Computed values

KFe2P4 (space group I4/mmm) was studied in DFT-r2SCAN, where its formation energy equals -0.33 eV per atom.
Within DFT-r2SCAN, Sc4Ru3Rh (space group I4/mmm) is found to have a mean Bader basin volume (Sc) of 10.0 Å³, a mean Bader basin volume (Ru) of 22.6 Å³ and a mean Bader basin volume (Rh) of 22.6 Å³.
Within DFT-r2SCAN, LaCrRuP2 (lanthanum chromium ruthenium phosphide) (space group I-4m2, #119) is found to have a field gradient Vzz (P) of -2.17 ×10²¹ V/m² and a field gradient's asymmetry (P) of 0.72.
Within DFT-r2SCAN, Fr2HoAgF6 (francium holmium silver fluoride) (space group Fm-3m, #225) is found to have a nearest neighbours (Ho–F) of 2.16 Å, a nearest neighbours (Ag–F) of 2.48 Å and a nearest neighbours (Fr–F) of 3.28 Å.
In experiments on BPO4 (I-4), the electronic permittivity is 2.7 (tetragonal I-4, single crystal, in the basal plane, 300 K, FTIR reflectivity). Within DFT-PBE, cristobalite-type boron orthophosphate is found to have an electronic permittivity of 2.61.
F on the Se site in ZnMgSeS (space group R3m, #160) was studied in r²SCAN with HSE06 band edges, where its transition level above valence band (+1/-1) equals 2.32 eV and its transition level below conduction band (+1/-1) equals 0.70 eV.
Within r²SCAN+rVV10, HgCdTe2(001) [zincblende (100)] on top of AgI(100) (remark: not checked against measurements) is found to have a valence offset (film less substrate) of 0.07 eV and a conduction offset (film less substrate) of -1.43 eV.
NaTlCa2O4 (sodium thallium calcium oxide) (space group Imma, #74) was studied in r²SCAN+SOC, where its valence spin splitting equals 0.00 meV, its valence spin splitting coefficient α equals 0.00 eV Å, its conduction spin splitting equals 0.00 meV and its conduction spin splitting coefficient α equals 0.00 eV Å.
Na6OsO6 (sodium osmium oxide) (space group R-3, #148) was studied in DFT-r2SCAN, where its largest spin moment within a sphere equals 0.90 μB.
Hg4NiF10 (mercury nickel fluoride) (space group C2/m, #12) was studied in r²SCAN+U, where its field gradient Vzz (Ni) equals 8.42 ×10²¹ V/m², its field gradient's asymmetry (Ni) equals 0.66, its quadrupole coupling size (Ni) equals 33.0 MHz and its highest NQR line (Ni) equals 17.7 MHz.
HgCdZn3SeTe4 (space group Pm, #6) (+3% uniaxial strain along [010], other dimensions held) was studied in HSEsol, where its calculated smallest direct gap equals 0.630 eV.
the Dy-Ni-Al compound DyNiAl2 (space group Cmcm, #63) was studied in DFT-r2SCAN (remark: 4f moments left out), where its net magnetic moment equals 0.00 μB per atom.
Within DFT-PBE, B20 RuGe (space group P213, #198) is found to have a formation energy of -0.25 eV per atom.
Zr on the La site in La3SbO3 (space group C2/m, #12) (site 4i at 0.13 0 0.9, in the growth that favours it most) was studied in r²SCAN with HSE06 band edges (remark: further charges may be stable), where its formation energy with Fermi level at valence band top (charge 0) equals 1.19 eV, its formation energy with Fermi level at valence band top (charge -1) equals 2.05 eV, its formation energy with Fermi level at valence band top (charge -2) equals 2.81 eV and its formation energy with Fermi level at valence band top (charge -3) equals 3.75 eV.
Within DFT-r2SCAN, K2IrCl5·H2O (space group Pnma) is found to have an energy above hull of 0.0 meV/atom, a cohesive energy of 3.47 eV/atom, a density of 3.31 g/cm³ and a formation energy with spin-orbit coupling of -1.397 eV/atom.
Within DFT-r2SCAN, Ba2CuAu3Ge4 (space group P-4m2) is found to have a field gradient Vzz (Ba) of 3.45 ×10²¹ V/m², a field gradient's asymmetry (Ba) of 0.20, a quadrupole coupling size (Ba) of 19.7 MHz, a highest NQR line (Ba) of 9.90 MHz, a field gradient Vzz (Cu) of -0.32 ×10²¹ V/m² and a field gradient's asymmetry (Cu) of 0.00.
Within DFT-r2SCAN, Y2Ir5SnSi2 (yttrium iridium tin silicide) (space group P4/mbm, #127) is found to have a field gradient Vzz (Y) of 4.49 ×10²¹ V/m², a field gradient's asymmetry (Y) of 0.15, a field gradient Vzz (Sn) of 3.19 ×10²¹ V/m², a field gradient's asymmetry (Sn) of 0.00 and a field gradient Vzz (Si) of -1.58 ×10²¹ V/m².
Within r²SCAN with HSE06 band edges, the H interstitial in anhydrite (anhydrous calcium sulfate) (space group Cmcm, #63) (in the growth that favours it most) is found to have a formation energy with Fermi level in mid gap of 2.30 eV.
Within HSE06+SOC, electron transport in Sb2Se2S (space group R-3m, #166) is found to have a Seebeck coefficient at 300 K (doping 1e+18 per cm³) of -223 μV/K, a Seebeck coefficient at 300 K (doping 1e+19 per cm³) of -91 μV/K and a Seebeck coefficient at 300 K (doping 1e+20 per cm³) of -42 μV/K.
Within DFT-r2SCAN, the La-Co compound La8Co (space group Fm-3m, #225) is found to have a work of adhesion to Mg(0001) by r2SCAN of 1.27 J/m².
the Cr-Rh-Al compound CrRhAl5 (space group P4/mmm, #123) was studied in DFT-r2SCAN, where its volume equals 15.7 Å³ per atom.
Within HSE06+SOC, electron transport in Rb6AlSb3 (rubidium aluminum antimonide) (space group P21/m, #11) is found to have a Seebeck coefficient at 300 K (doping 1e+18 per cm³) of -304 μV/K, a Seebeck coefficient at 300 K (doping 1e+19 per cm³) of -130 μV/K and a Seebeck coefficient at 300 K (doping 1e+20 per cm³) of -42 μV/K.
Within DFT-r2SCAN, RbMgGaF6 (rubidium magnesium gallium fluoride) (space group Imma, #74) is found to have an electrons per atom (filled shells, Rb 4p) of 6.0, a band centre from the valence band top (filled shells, Rb 4p) of -7.30 eV, an electrons per atom (filled shells, Ga 4s) of 0.4, a band centre from the valence band top (filled shells, Ga 4s) of -5.43 eV, an electrons per atom (filled shells, Ga 4p) of 0.6 and a band centre from the valence band top (filled shells, Ga 4p) of -3.32 eV.
The (001) surface of KV2NSe2 (space group P4/mmm) was studied in DFT-r2SCAN, where its work function equals 1.43 eV.
Ba3Al10GeO20 (space group C2/m) (at 600 K) was studied in DFT-r2SCAN, where its lattice thermal conductivity equals 3.0 W/(m K), its isotopically pure lattice thermal conductivity equals 3.0 W/(m K), its lattice thermal conductivity in 100 nm grains equals 2.4 W/(m K), its lattice thermal diffusivity equals 0.99 mm²/s, its isochoric heat capacity equals 3.01 MJ/(m³ K) and its heat capacity weighted anharmonic linewidth percent of frequency equals 2.9.
A vacant O site in TiSi2O6 (space group C2/c, #15) (site 8f at 0.14 0.49 0.96) was studied in DFT-HSE06, where its transition level above valence band (+2/+1) equals 3.46 eV, its transition level below conduction band (+2/+1) equals 1.75 eV, its transition level above valence band (+1/0) equals 4.24 eV and its transition level below conduction band (+1/0) equals 0.97 eV.
Within optB86b-vdW, a freestanding sheet of Pt2HfS3Se3 (space group Cm, #8) (3 layers) (remark: doubtful) is found to have a surface ionization energy of 5.56 eV.
melt-quenched amorphous SiPGeOx (Si:P:Ge = 71:18:11) was studied in r²SCAN+rVV10 (remark: a learned potential made the glass), where its mean Born charge (Ge) equals 3.33 e, its mean Born charge (O) equals -1.57 e, its mean Born charge (P) equals 3.42 e and its mean Born charge (Si) equals 3.25 e.
Within HSE06 with r²SCAN's spin-orbit shift, a vertical MoTeS/HgI2 heterostructure of monolayers is found to have a calculated lower sheet's gap of 2.560 eV and a calculated upper sheet's gap of 1.490 eV.
Within DFT-r2SCAN, Mn3CoNi12 (space group P4/mmm) is found to have a formation energy of -0.15 eV per atom.
Within DFT-PBEsol, Pd2Ni2SnGe (palladium nickel tin germanide) (space group C2/m, #12) is found to have a lattice constant a of 13.44 Å, a lattice constant b of 5.156 Å, a lattice constant c of 5.300 Å, a density of 9.979 g/cm³, a mean distance to the nearest neighbour of 2.440 Å and a β of the conventional cell of 109.1 °.
Within DFT-r2SCAN, Rh2GeAs (space group Pmn21, #31) is found to have a quadrupole coupling size (As) of 65.1 MHz and a highest NQR line (As) of 35.3 MHz.